Calculated properties

## Rb2IBr in P4/mmm
PET-OMAD-S (machine-learned potential) results
mean linear thermal expansion coefficient at 300 K: 40.21 10⁻⁶/K
mean Grüneisen parameter at 300 K: 1.584
heat capacity at constant pressure at 300 K: 104.68 J/(mol K)
entropy at 298.15 K: 232.68 J/(mol K)

## Nb3W in Fm-3m
PET-OMAD-S (machine-learned potential) results
mean linear thermal expansion coefficient at 300 K: 7.298 10⁻⁶/K
mean Grüneisen parameter at 300 K: 1.659
heat capacity at constant pressure at 300 K: 96.48 J/(mol K)
entropy at 298.15 K: 143.44 J/(mol K)

## rocksalt rubidium fluoride (RbF) in Fm-3m, at 3 GPa
PBEsol results
mean linear thermal expansion coefficient at 300 K: 20.57 10⁻⁶/K
mean Grüneisen parameter at 300 K: 1.390
heat capacity at constant pressure at 300 K: 48.76 J/(mol K)
entropy at 298.15 K: 74.76 J/(mol K)
measured: RbF (Fm-3m) at ambient pressure: Grüneisen parameter = 1.4 (298 K, thermodynamic Grüneisen parameter), heat capacity = 50.5 J/(mol K) (298 K); RbF (NaCl structure, Fm-3m) at ambient pressure: linear thermal expansion coefficient = 34 10⁻⁶/K (298 K, dilatometer); RbF (rock-salt, Fm-3m) at ambient pressure: standard entropy = 75.3 J/(mol K) (298 K)

## LaYRu4Si4 in Cmmm
PET-OMAD-S (machine-learned potential) results
mean linear thermal expansion coefficient at 300 K: 6.027 10⁻⁶/K
mean Grüneisen parameter at 300 K: 1.122
heat capacity at constant pressure at 300 K: 223.1 J/(mol K)
entropy at 298.15 K: 272.6 J/(mol K)

## rock-salt RbI in Fm-3m
LDA results
mean linear thermal expansion coefficient at 300 K: 30.94 10⁻⁶/K
mean Grüneisen parameter at 300 K: 1.491
heat capacity at constant pressure at 300 K: 51.50 J/(mol K)
entropy at 298.15 K: 112.96 J/(mol K)
measured: linear thermal expansion coefficient = 43 10⁻⁶/K (NaCl type), Grüneisen parameter = 1.447 (rock salt, single crystal, 300 K), heat capacity = 52.5 J/(mol K) (300 K), standard entropy = 28.21 cal/(mol K) (298 K)

## magnesite (magnesium carbonate) (MgCO3)
PET-OMAD-S (machine-learned potential) results
mean linear thermal expansion coefficient at 300 K: 9.665 10⁻⁶/K
mean Grüneisen parameter at 300 K: 1.151
heat capacity at constant pressure at 300 K: 76.30 J/(mol K)
entropy at 298.15 K: 65.25 J/(mol K)
measured: linear thermal expansion coefficient = 11 10⁻⁶/K (calcite type, mean, one-third of volume expansion), Grüneisen parameter = 1.4 (magnesite, macroscopic thermodynamic value), heat capacity = 75.5 J/(mol K) (298.15 K, evaluated table of thermochemical data), standard entropy = 65.7 J/(mol K) (298 K)

## ScGaN2 in Cm
PET-OMAD-S (machine-learned potential) results
mean linear thermal expansion coefficient at 300 K: 5.986 10⁻⁶/K
mean Grüneisen parameter at 300 K: 1.033
heat capacity at constant pressure at 300 K: 75.00 J/(mol K)
entropy at 298.15 K: 69.00 J/(mol K)

## galena (lead sulphide) (PbS)
PBEsol results
mean linear thermal expansion coefficient at 300 K: 20.00 10⁻⁶/K
mean Grüneisen parameter at 300 K: 2.308
heat capacity at constant pressure at 300 K: 50.34 J/(mol K)
entropy at 298.15 K: 89.64 J/(mol K)
measured: linear thermal expansion coefficient = 20.4 10⁻⁶/K (cubic, single crystal, temperature range uncertain), Grüneisen parameter = 2 (NaCl type), heat capacity = 50.25 J/(mol K) (298 K), standard entropy = 91.3 J/(mol K) (cubic, 298 K)

## B1 silver(I) bromide (AgBr)
PBEsol results
mean linear thermal expansion coefficient at 300 K: 28.18 10⁻⁶/K
mean Grüneisen parameter at 300 K: 2.484
heat capacity at constant pressure at 300 K: 52.30 J/(mol K)
entropy at 298.15 K: 103.52 J/(mol K)
measured: linear thermal expansion coefficient = 33.8 10⁻⁶/K (single crystal, 300 K), Grüneisen parameter = 2.28 (derived from expansion, compressibility and heat capacity), heat capacity = 52.4 J/(mol K) (298 K), standard entropy = 25.6 cal/(mol K) (NaCl type, 298 K)

## B2 RhGa in Pm-3m
PET-OMAD-S (machine-learned potential) results
mean linear thermal expansion coefficient at 300 K: 12.85 10⁻⁶/K
mean Grüneisen parameter at 300 K: 2.456
heat capacity at constant pressure at 300 K: 48.70 J/(mol K)
entropy at 298.15 K: 67.04 J/(mol K)

## NaAg3Cl4 in Pm-3m
PBEsol results
mean linear thermal expansion coefficient at 300 K: 30.96 10⁻⁶/K
mean Grüneisen parameter at 300 K: 2.312
heat capacity at constant pressure at 300 K: 206.16 J/(mol K)
entropy at 298.15 K: 355.92 J/(mol K)

## fcc copper (Cu)
PBEsol results
mean linear thermal expansion coefficient at 300 K: 14.11 10⁻⁶/K
mean Grüneisen parameter at 300 K: 2.028
heat capacity at constant pressure at 300 K: 24.23 J/(mol K)
entropy at 298.15 K: 31.26 J/(mol K)
measured: linear thermal expansion coefficient = 16.5 10⁻⁶/K (298 K, CRC Handbook value), Grüneisen parameter = 1.96 (fcc), heat capacity = 24.5 J/(mol K) (300 K), standard entropy = 33 J/(mol K) (298 K)

## B2 cobalt monoaluminide (CoAl) in Pm-3m
PBEsol results
mean linear thermal expansion coefficient at 300 K: 9.053 10⁻⁶/K
mean Grüneisen parameter at 300 K: 1.663
heat capacity at constant pressure at 300 K: 43.82 J/(mol K)
entropy at 298.15 K: 41.98 J/(mol K)
measured: standard entropy = 54.4 J/(mol K) (cubic, 298 K)

## alpha-calcium metal (Ca)
PBE results
mean linear thermal expansion coefficient at 300 K: 21.05 10⁻⁶/K
mean Grüneisen parameter at 300 K: 1.108
heat capacity at constant pressure at 300 K: 25.69 J/(mol K)
entropy at 298.15 K: 42.81 J/(mol K)
measured: linear thermal expansion coefficient = 22.3 10⁻⁶/K (α, fcc, 273 to 673 K, average over range), Grüneisen parameter = 1.16, heat capacity = 25.31 J/(mol K) (α, fcc, 298 K), standard entropy = 41.6 J/(mol K) (298.15 K)

## cubic aluminium antimonide (AlSb)
PBEsol results
mean linear thermal expansion coefficient at 300 K: 3.939 10⁻⁶/K
mean Grüneisen parameter at 300 K: 0.494
heat capacity at constant pressure at 300 K: 45.64 J/(mol K)
entropy at 298.15 K: 66.54 J/(mol K)
measured: linear thermal expansion coefficient = 4.2 10⁻⁶/K (300 K), Grüneisen parameter = 0.6 (high-temperature value, thermal expansion), heat capacity = 47 J/(mol K) (298 K), standard entropy = 63 J/(mol K) (zincblende, 298 K)

## zirconium (Zr) in Fm-3m
PBE results
mean linear thermal expansion coefficient at 300 K: 7.998 10⁻⁶/K
mean Grüneisen parameter at 300 K: 1.195
heat capacity at constant pressure at 300 K: 25.60 J/(mol K)
entropy at 298.15 K: 43.58 J/(mol K)
measured: Zr (P63/mmc): linear thermal expansion coefficient = 5.7 10⁻⁶/K (273 to 373 K), Grüneisen parameter = 1.09; Zr (hexagonal, P63/mmc): heat capacity = 25.2 J/(mol K) (298 K), standard entropy = 39 J/(mol K)

## Cd4TeS3 in P-43m
PET-OMAD-S (machine-learned potential) results
mean linear thermal expansion coefficient at 300 K: 4.574 10⁻⁶/K
mean Grüneisen parameter at 300 K: 0.507
heat capacity at constant pressure at 300 K: 188.56 J/(mol K)
entropy at 298.15 K: 313.04 J/(mol K)

## rocksalt calcia (CaO) in Fm-3m
PBEsol results
mean linear thermal expansion coefficient at 300 K: 11.82 10⁻⁶/K
mean Grüneisen parameter at 300 K: 1.599
heat capacity at constant pressure at 300 K: 42.86 J/(mol K)
entropy at 298.15 K: 40.08 J/(mol K)
measured: linear thermal expansion coefficient = 13.8 10⁻⁶/K (rock salt), Grüneisen parameter = 1.35 (300 K), heat capacity = 42.12 J/(mol K) (298 K), standard entropy = 39.75 J/(mol K)

## zircon (ZrSiO4)
PET-OMAD-S (machine-learned potential) results
mean linear thermal expansion coefficient at 300 K: 2.819 10⁻⁶/K
mean Grüneisen parameter at 300 K: 0.686
heat capacity at constant pressure at 300 K: 101.46 J/(mol K)
entropy at 298.15 K: 86.94 J/(mol K)
measured: linear thermal expansion coefficient = 4.2 10⁻⁶/K (zircon, 293 to 1273 K), Grüneisen parameter = 0.89 (zircon, from thermal expansion, bulk modulus and specific heat, from elastic constants), heat capacity = 98.4 J/(mol K) (zircon, 298 K), standard entropy = 84 J/(mol K) (zircon, 298 K)

## TiMo in Pm-3m
PET-OMAD-S (machine-learned potential) results
mean linear thermal expansion coefficient at 300 K: 9.345 10⁻⁶/K
mean Grüneisen parameter at 300 K: 1.773
heat capacity at constant pressure at 300 K: 47.52 J/(mol K)
entropy at 298.15 K: 64.72 J/(mol K)

## caesium chloride (CsCl) in R-3m
PBEsol results
mean linear thermal expansion coefficient at 300 K: 49.26 10⁻⁶/K
mean Grüneisen parameter at 300 K: 2.283
heat capacity at constant pressure at 300 K: 54.14 J/(mol K)
entropy at 298.15 K: 101.84 J/(mol K)
measured: CsCl (Pm-3m): linear thermal expansion coefficient = 55.5 10⁻⁶/K (298 to 573 K, thermomechanical analyser), Grüneisen parameter = 1.97 (at normal volume (V/V0 = 1)), standard entropy = 101 J/(mol K) (298.15 K, evaluated compilation); CsCl (sII): heat capacity = 52.5 J/(mol K) (298.15 K)

## BaGaSiH in Cm
PET-OMAD-S (machine-learned potential) results
mean linear thermal expansion coefficient at 300 K: 16.63 10⁻⁶/K
mean Grüneisen parameter at 300 K: 1.482
heat capacity at constant pressure at 300 K: 77.68 J/(mol K)
entropy at 298.15 K: 110.80 J/(mol K)

## LaZn in Pm-3m
PBEsol results
mean linear thermal expansion coefficient at 300 K: 11.80 10⁻⁶/K
mean Grüneisen parameter at 300 K: 1.132
heat capacity at constant pressure at 300 K: 50.98 J/(mol K)
entropy at 298.15 K: 95.82 J/(mol K)

## beta-carborundum (SiC), at 8 GPa
PET-OMAD-S (machine-learned potential) results
mean linear thermal expansion coefficient at 300 K: 1.892 10⁻⁶/K
mean Grüneisen parameter at 300 K: 0.630
heat capacity at constant pressure at 300 K: 26.50 J/(mol K)
entropy at 298.15 K: 16.802 J/(mol K)
measured: SiC (3C, F-43m) at ambient pressure: heat capacity = 26.6 J/(mol K) (polycrystal, 298 K, CVD, commercial PureSiC grade); SiC (phase not stated) at ambient pressure: Grüneisen parameter = 0.76 (300 K); SiC (β, F-43m) at ambient pressure: linear thermal expansion coefficient = 4.5 10⁻⁶/K (293 to 1273 K, whisker); SiC (β, cubic, F-43m) at ambient pressure: standard entropy = 16.61 J/(mol K) (298 K)